Calculated properties

compound; space group; system; observed; functional; remark; result
D022 VPt3; I4/mmm; +1.5% uniaxial strain along [110], other dimensions held; -; HSE06; -; softest optical mode frequency at q = 0 (negative if unstable) 79.95 cm-1
rubidium uranate; Cmmm; -; -; PBEsol; -; "softest optical mode frequency at q = 0 (negative if unstable) 47.56 cm-1; average high-frequency dielectric constant 2.946; n_avg (long-wavelength limit, mean over directions) 1.716"
AuAgCl6; R-3; -1.5% biaxial strain in the (0001) plane, other dimensions held; -; LDA; -; softest optical mode frequency at q = 0 (negative if unstable) 48.19 cm-1
AuRb2H5; I4mm; +3.6% biaxial strain in the (001) plane; -; PBEsol+D3(BJ); -; softest optical mode frequency at q = 0 (negative if unstable) 64.56 cm-1
BaHN; I4mm; -; -; r²SCAN; -; "softest optical mode frequency at q = 0 (negative if unstable) 163.1 cm-1; average high-frequency dielectric constant 4.519; n_avg (long-wavelength limit, mean over directions) 2.126; refractive index difference ne − no -0.093"
C6H7NS3; P21/m; -; -; rVV10; -; softest optical mode frequency at q = 0 (negative if unstable) -45.13 cm-1
NaAu5Zn; I-4m2; -; -; MACE-MPA-0 (machine-learned potential); -; softest optical mode frequency at q = 0 (negative if unstable) 22.98 cm-1
B3GaSb4; P3m1; -; -; r²SCAN; -; softest optical mode frequency at q = 0 (negative if unstable) 48.19 cm-1
GaAs; P42/mnm; +3.6% biaxial strain in the (001) plane; -; GFN1-xTB (tight binding); -; softest optical mode frequency at q = 0 (negative if unstable) 33.54 cm-1
LiScO2; R-3m; -; -; SevenNet-l3i5 (machine-learned potential); -; softest optical mode frequency at q = 0 (negative if unstable) -138.4 cm-1
In4NPAs2; P-42m; -; -; LDA; -; softest optical mode frequency at q = 0 (negative if unstable) 57.75 cm-1
CoZrMg; Cmcm; at 6 GPa; -; PBEsol; -; softest optical mode frequency at q = 0 (negative if unstable) 100.1 cm-1
AlGaIn2P4; P3m1; at 8 GPa; -; PBEsol; -; softest optical mode frequency at q = 0 (negative if unstable) 32.12 cm-1
Al6PAs5; P-4m2; at 2 GPa; -; PBEsol; -; "softest optical mode frequency at q = 0 (negative if unstable) 63.70 cm-1; lattice thermal conductivity (κxx + κyy + κzz)/3 at room temperature 42.27 W/m·K; phonon thermal conductivity perpendicular to the c-axis at room temperature 46.66 W/m·K; c-axis κ_lat at room temperature 33.49 W/m·K; isotopically pure lattice thermal conductivity κ_pure at room temperature, averaged over x, y and z 42.27 W/m·K"
ZrLaBa2O6; C2/m; at 12 GPa; -; r²SCAN; -; softest optical mode frequency at q = 0 (negative if unstable) 78.06 cm-1
CaScCu2Pb2; P-3m1; -; -; HISS; -; softest optical mode frequency at q = 0 (negative if unstable) 55.52 cm-1
chalcopyrite ZnGeAs2; I-42d; -; -; PBEsol; -; softest optical mode frequency at q = 0 (negative if unstable) 66.42 cm-1
Ga3InP3Sb; P3m1; at 1 GPa; -; PBEsol; -; softest optical mode frequency at q = 0 (negative if unstable) 41.17 cm-1
tetragonal yttrium disilicide; -; -1.5% uniaxial strain along [100]; -; HSE06; -; softest optical mode frequency at q = 0 (negative if unstable) 102.8 cm-1
AgLaSi; I41md; +1.2% biaxial strain in the (001) plane; -; r²SCAN; -; softest optical mode frequency at q = 0 (negative if unstable) 68.15 cm-1
BSeCl; Amm2; +2% uniaxial strain along [010], other dimensions held; -; r2SCAN+D3(BJ); -; softest optical mode frequency at q = 0 (negative if unstable) 59.59 cm-1
AuLiCs2F6; I4/mmm; +6.75% shear strain between [110] and [001]; -; r2SCAN+D3(BJ); -; "softest optical mode frequency at q = 0 (negative if unstable) 59.59 cm-1; average high-frequency dielectric constant 2.619; n_avg (long-wavelength limit, mean over directions) 1.618"
ZnCdMg2Se4; P-42m; on the lattice of Mg2CdZnS4; -; r²SCAN; -; "softest optical mode frequency at q = 0 (negative if unstable) 22.85 cm-1; average high-frequency dielectric constant 5.239; n_avg (long-wavelength limit, mean over directions) 2.289; refractive index difference ne − no -0.024"
AlNi7; I4/mmm; -; -; r²SCAN; -; softest optical mode frequency at q = 0 (negative if unstable) 155.0 cm-1
AgBrCl; P21/m; -1% uniaxial strain along [010]; -; GFN1-xTB (tight binding); doubtful: it relaxed to a cell whose proportions differ from the given one's by over 8%; softest optical mode frequency at q = 0 (negative if unstable) 27.23 cm-1
vacancy-ordered double perovskite rubidium hexachlorostannate; Fm-3m; +1% uniaxial strain along [001]; unstrained Rb2SnCl6 (Fm-3m): refractive index = 1.665 (powder, at 589 nm, grain immersion in white light); r2SCAN+D3(BJ); -; "softest optical mode frequency at q = 0 (negative if unstable) 30.08 cm-1; average high-frequency dielectric constant 2.809; n_avg (long-wavelength limit, mean over directions) 1.676; refractive index difference ne − no 0.000"
VLuBa2O6; Fm-3m; -; -; PET-OMAD-S (machine-learned potential); -; softest optical mode frequency at q = 0 (negative if unstable) 51.86 cm-1
CaRu2S4O2; C2; -; -; MACE-MPA-0 (machine-learned potential); -; softest optical mode frequency at q = 0 (negative if unstable) -44.53 cm-1
Ga2ZnGeN4; I-42m; +3% biaxial strain in the (001) plane; -; PBEsol; -; "softest optical mode frequency at q = 0 (negative if unstable) 175.2 cm-1; lattice thermal conductivity (κxx + κyy + κzz)/3 at room temperature 64.58 W/m·K; phonon thermal conductivity perpendicular to the c-axis at room temperature 63.45 W/m·K; c-axis κ_lat at room temperature 66.86 W/m·K; isotopically pure lattice thermal conductivity κ_pure at room temperature, averaged over x, y and z 69.84 W/m·K"
nickel dioxide; P63mc; -; -; PET-OMat-S+D3(BJ) (machine-learned potential); -; softest optical mode frequency at q = 0 (negative if unstable) 45.42 cm-1
BAl4As4Sb; I-4m2; +4.5% shear strain between [100] and [001]; -; r²SCAN; -; softest optical mode frequency at q = 0 (negative if unstable) 61.65 cm-1
PtAg3; I4/mmm; -; -; HSE06; -; softest optical mode frequency at q = 0 (negative if unstable) 107.5 cm-1